Calculated properties

Within r2SCAN, Y6CoIn2 (Fm-3m, no. 225) is found to have a real dielectric function ε_1(633 nm) of -0.48 and an Im(ε) at 633 nm of 20.
A randomly substituted solid solution of Ge1.889Si1.111N4 (P63/m, no. 176) was studied in r2SCAN, where its ΔH_mix equals 6.4 meV/atom, its Ω (regular solution model) equals 0.064 eV per shared site, its density equals 4.60 g/cm^3 and its V/V_Vegard − 1 equals -0.2 %.
Within r²SCAN+U, ScWO4 (Cmmm, no. 65) is found to have a m_e* of 1.30 mₑ.
Within r²SCAN+rVV10, Sr-site Ir in strontium stannate (SrSnO3) (Imma, no. 74) (on 1 of 8 sublattice sites) (remark: doubtful: the result may have an error that comes from the set-up or the analysis) is found to have a maximum spin magnetic moment on a single atom of 2.192 μB.
The (110) surface of BaCu2O2 (I41/amd) was studied in r²SCAN+rVV10, where its specific surface energy equals 0.98 J/m².
P-type conduction in pyrochlore lanthanum hafnium oxide was studied in r²SCAN + spin-orbit coupling, where its Seebeck coefficient at 900 K and a carrier concentration of 1e+18 cm⁻³ equals 785 uV/K, its Seebeck coefficient at 900 K and a carrier concentration of 1e+19 cm⁻³ equals 587 uV/K, its Seebeck coefficient at 900 K and a carrier concentration of 1e+20 cm⁻³ equals 390 uV/K and its Seebeck coefficient at 900 K and a carrier concentration of 1e+21 cm⁻³ equals 202 uV/K.
A complex of Zr-site Ca and O-site C in monoclinic zirconium dioxide was studied in HSE06 (remark: the host may rearrange around C_O–Ca_Zr(+2)), where its net spin moment at charge +2 equals 0 μB.
When PdSe2 (Pbca) is measured, the volume is 21.20 Å³/atom (diffraction). Within r²SCAN+rVV10, PdSe2 (P21/c) is found to have an average volume per atom of 21.9 Å³/atom.
Within r²SCAN+rVV10, (Al2O3)0.546(SiO2)0.319(La2O3)0.134 glass (remark: a learned potential made the glass; this method failed its lab check; its conductivities tend to be low) is found to have an Allen-Feldman thermal conductivity at room temperature of 1.01 W/(m K) and a thermal diffusivity α at room temperature of 0.449 mm²/s.
CaTh(BO3)2 (R-3) was studied in r2SCAN, where its density equals 5.07 g/cm^3, its energy relative to competing phases equals 54 meV/atom and its cohesion energy equals 7.00 eV/atom.
Cs2V5O13 (I4mm, no. 107) was studied in r²SCAN+U, where its antiferromagnetic ordering temperature equals 8.9 K, its mean-field transition temperature T_MF equals 21 K, its Weiss temperature θ_W equals -21 K, its total magnon bandwidth W_mag equals 11 meV and its max. magnon speed equals 9.0 km s⁻¹.
Within r2SCAN, ScZrCo2Al (Imm2, no. 44) is found to have a shear modulus of 53.7 GPa, a Young's modulus of elasticity of 141 GPa, a Poisson's coefficient ν of 0.32, a density of 5.85 g/cm^3, a bulk modulus of 128 GPa and a universal anisotropy factor A_U of 0.46.
alpha-Ti (P63/mmc) (+1.2% biaxial strain in the (10-10) plane) was studied in vdW-DF, where its lowest Γ-point phonon frequency excluding acoustic modes (imaginary reported as negative) equals 125.8 cm⁻¹.
Within HSE06, a complex of a N antisite on the B site and B-site Al in h-boron nitride (remark: N_B(+2) may not be converged) is found to have an association energy (> 0 is attractive) for (Al_B-N_B)⁺² formed from Al_B⁰ + N_B⁺² of 0.94 eV.
Within band alignment in G0W0 (on r²SCAN's bands), the Sr7W4O19 (100) surface (C2/m, no. 12) (remark: about 1.5 eV less on a face of like energy; the crystal distorts in a learned potential) is found to have a G0W0 ionization potential of the most stable surface of 7.27 eV and a surface EA (G0W0) of 2.55 eV.
Within WC, ordered PbS0.5Se0.25Te0.25 (P4mm, no. 99) (+4.5% [100] uniaxial strain) is found to have a computed E_g of 0.00 eV.
Co2CuGe (I4/mmm, no. 139) was studied in r2SCAN, where its PDOS(E_F) of cobalt 3d orbitals per eV per atom of Co equals 1.06, its PDOS(E_F) of copper 3d orbitals per eV per atom of Cu equals 0.28, its PDOS(E_F) of germanium 4s orbitals per eV per atom of Ge equals 0.014 and its PDOS(E_F) of germanium 4p orbitals per eV per atom of Ge equals 0.12.
N on S's site in Mg2SeS (R-3m) was studied in r²SCAN with HSE06 band edges (remark: further charges may be stable), where its unpaired-spin count for q = 0 equals 1 and its unpaired-spin count for q = -1 equals 0.00.
Ba6CuAg (P-31c, no. 163) was studied in r2SCAN, where its EFG asymmetry (Ba) equals 0.18 and its EFG asymmetry (Cu) equals 0.00.
Within r2SCAN, NbTiGe (I4/mmm, no. 139) (same cell size and shape as HfTiGe) is found to have a near-Fermi-level density of states (DOS, window half-width ≈ 0.2 eV) of 0.667 states/eV per atom.
Within r²SCAN+rVV10 and r²SCAN, BeSnSb2 (I-42d, no. 122) is found to have a mean ε_∞ of 13.98.
the CoPdNi3 (11-20) surface (R3m, no. 160) (slab thickness = 6.3 Å) was studied in PBEsol, where its magnetic moment equals 0.84 μB/atom.
Within r2SCAN, Nb6VW5 (Immm, no. 71) is found to have a principal EFG component V_zz at the V site of 0.57 ×10²¹ V/m², an EFG asymmetry (V) of 0.05, a magnitude of the V quadrupole coupling constant of 0.713 MHz and a max. NQR freq. (V) of 0.153 MHz.
Sr2MgZn2Sn2(PO4)4 (P1, no. 1) was studied in r²SCAN shifted to the HSE06 gap, where its static index of refraction (electronic only) equals 1.90, its electronic part of the relative permittivity (ε_el) equals 3.61, its refractive index at 589 nm equals 2.05, its birefringence in the long-wavelength limit equals 0.310, its Δn at 589 nm equals 0.603 and its photon energy at which the direct absorption coefficient reaches 1 μm⁻¹ equals 2.76 eV.